Calculated properties

compound & space group & case & theory & result & expt. \\
\hline
InKSe2 & C2/c, No. 15 & geometry optimized at the r²SCAN+rVV10 level & DD-r²SCANH with spin-orbit coupling & calculated bandgap energy 3.16 eV & InKSe2 (C2/c): band gap = 2.71 eV (film, UV/visible spectroscopy) \\
AlCoCu2Sr2O7 & Ima2, No. 46 & - & DFT-HSE06 & calculated minimum direct band gap 3.31 eV & - \\